| Crystal | Symmetry | System | Functional | Remark | Result | experiment |
|---|---|---|---|---|---|---|
| Ag2Pd3Sn2 | R3m | - | HSE06 | - | calculated bandgap energy 0.00 eV | - |
| orthorhombic calcium gallium oxide CaGa4O7 | Pmn2_1 | - | r2SCAN | - | conduction-band effective mass 0.38 m_0 | - |
| hexagonal ordered Ba0.5Ca0.5As | P-6m2 | +2% [1-100] uniaxial strain, lateral dimensions fixed | PBEsol | - | lowest zone-centre optic mode frequency (negative when imaginary) 88.60 1/cm | - |
| CuPt-ordered Ga0.5Al0.5As | - | - | r2SCAN+SOC | - | thermopower of the undoped material at 900 K assuming DOS-proportional scattering -682 μV/K | - |
| C8H6ClI | P1 | - | r2SCAN+rVV10 | - | [111] hole mass 1.5 m_0; hole band mass in a direction inclined at 18° to [100] 8.7 m_0; hole effective mass mh* at 23° from [010] 15 m_0 | - |
| monoclinic intermetallic Ba2In2Bi3 | C2/m | - | r2SCAN+rVV10 | - | nearest-neighbour bond length d(In–Bi) 2.96 Å; nearest-neighbour bond length d(Ba–Bi) 3.58 Å | - |
| gallium mononitride (GaN) | - | - | vdW-DF3-opt2 | - | shear modulus (isotropic average) 106 GPa; polycrystalline Young's modulus E 265 GPa; orientation-averaged Poisson's ratio 0.254; stiffness matrix element C11 334 GPa; stiffness matrix element C12 120 GPa; stiffness matrix element C13 84.4 GPa | shear modulus = 118 GPa, Young's modulus = 290 GPa, Poisson's ratio = 0.18 (single crystal, 298 K), C11 = 390 GPa (wurtzite, single crystal, bulk), C12 = 141 GPa (wurtzite, 300 K), C13 = 106 GPa (wurtzite, single crystal, bulk) |
| rhombohedral lithium scandium sulfide LiScS2 | R-3m | (0001) slab | r2SCAN | - | surface ionization energy 4.41 eV | - |
| VMo2O8 | P-3m1 | - | rev-vdW-DF2 | - | atomic volume 14.9 Å³ per atom | - |
| tetragonal iron aluminum boride Fe4Al3B2 | P4/mmm | - | OFR2 | - | average DOS within approximately ±0.4 eV of the Fermi level 0.485 states/eV per atom | - |
| AlInN2(010) [wurtzite (10-10)]/magnesium selenide (100) | - | - | r2SCAN+rVV10 with HSE06 band edges | - | valence-band offset (AlInN2 minus MgSe) -0.677 eV; conduction-band offset (AlInN2 minus MgSe) -0.699 eV | - |
| manganese dioxide (100)/cadmium silicon arsenide (110) | - | - | r2SCAN+rVV10 with HSE06 band edges | - | valence-band offset (MnO2 minus CdSiAs2) -1.27 eV; conduction-band offset (MnO2 minus CdSiAs2) -0.946 eV | - |
| monoclinic strontium calcium aluminum arsenide Sr2CaAl2As4 | C2/m | - | r2SCAN+rVV10 | - | hole effective mass mh* at 9° from [001] 0.30 m_0; mh* (∥ b) 1.0 m_0; valence-band hole effective mass at an angle of 9° to the reciprocal axis a* 1.1 m_0 | - |
| MnC6O6N2H6S2F6 | P-1 | - | r2SCAN+U+rVV10 | - | atomic volume 11.7 Å³ per atom | volume = 12.84 Å³/atom (110 K, diffraction) |
| monoclinic AgHg2InSe3S | Cm | - | r2SCAN | - | average distance from S to its 4 nearest neighbors 2.547 Å; average distance from Se to its 4 nearest neighbors 2.656 Å | - |
| amorphous TeO2–WO3–La2O3 (70 mol% TeO2, 20 mol% WO3, 10 mol% La2O3) | - | - | r2SCAN+rVV10 | a learned potential made the glass | minimum thermal conductivity at room temperature (Cahill-Pohl model) 0.58 W/m·K; Cahill-Pohl minimum thermal conductivity at high temperature 0.61 W/m·K; longitudinal acoustic velocity 3.27 km/s; transverse speed of sound 1.78 km/s | - |
| Ge4C | C2/m | - | PET-OMat-S (machine-learned potential) | - | lowest zone-centre optic mode frequency (negative when imaginary) 64.20 1/cm | - |
| ScAl4Sb2P3 | P1 | - | r2SCAN | - | formation energy from the elements -0.56 eV atom⁻¹ | - |
| cubic strontium ferrate(IV) | - | - | Meep, on r2SCAN | - | ER of the wire-grid polarizer (WGP) at 248 nm 3.5 dB; wire-grid polarizer transmittance at 248 nm 56 % | - |
| Pt2WO5 | Cm | - | r2SCAN | - | formation energy from the elements -1.30 eV atom⁻¹ | - |
| trigonal SnPtS2Se2 | P3m1 | - | rVV10 | - | calculated bandgap energy 0.22 eV | - |
| triclinic C16H14N2O4Zn | P-1 | - | r2SCAN+rVV10 | - | conduction-band effective mass 47.00 m_0 | - |
| Pr3WO6Cl3 | P63/m | at 600 K | r2SCAN | - | median group speed of heat-carrying modes in the direction of best heat conduction 2.1 km/s; median heat-carrier lifetime in the most thermally conductive direction 2.7 ps | - |
| tetragonal intermetallic Al3Cu4 | I4/mmm | uniaxially strained by -0.5% along [001] | AM05 | - | average DOS within approximately ±0.2 eV of the Fermi level 0.193 states/eV per atom | - |
| monoclinic samarium erbium sulfide SmEr3S6 | P2_1/m | temperature: 300 K | r2SCAN | - | phononic part of the thermal conductivity for heat flow along the crystallographic a axis 2.4 W/m·K; lattice thermal conductivity along the b axis 4.4 W/m·K; lattice part of the thermal conductivity along c 3.3 W/m·K | - |
| hexagonal Ba6AmCl2F12 | P-6 | - | r2SCAN | - | E_above_hull 6 meV atom⁻¹; cohesive energy 5.28 eV atom⁻¹; theoretical density 5.67 g/cc; formation enthalpy with spin-orbit coupling -3.955 eV atom⁻¹ | - |
| cubic intermetallic Ti3Sn | Pm-3m | - | PBEsol+DMFT | - | largest lasting magnetic moment of any d shell in the paramagnetic regime 0.371 μ_B; max. d-shell μ_inst 1.700 μ_B; m*/m_band 1.354 | - |
| monoclinic intermetallic Ag4Au5Mn | P2/m | - | r2SCAN | not the ground state | formation energy from the elements -0.12 eV atom⁻¹ | - |
| tetragonal lanthanum rhodium platinum germanide La2RhPt3Ge4 | P-4m2 | - | r2SCAN | - | ρλ product along the least favorable axis 75.1 ×10⁻¹⁶ Ω m²; spin polarization of the current 8 % | - |
| orthorhombic intermetallic Ca3Al2Sn2 | Immm | - | r2SCAN | - | elastic stiffness C11 111 GPa; elastic stiffness C12 18.2 GPa; elastic stiffness C13 26.1 GPa; elastic stiffness C22 68.2 GPa; elastic stiffness C23 19.8 GPa; elastic stiffness C33 102 GPa | - |
| hexagonal silver copper aluminum oxide AgCuAl2O4 | P-6m2 | Sr(Ag) center, at the chemical potential limit most favorable to the defect | r2SCAN with HSE06 band edges | further charges may be stable | E_form (EF at midgap) 4.03 eV | - |
| Na2LiBe2H7 | P-421m | - | r2SCAN | - | elastic stiffness C11 49.3 GPa; elastic stiffness C12 21.5 GPa; elastic stiffness C13 13.2 GPa; elastic stiffness C33 55.2 GPa; elastic stiffness C44 16.7 GPa; elastic stiffness C66 23.3 GPa | - |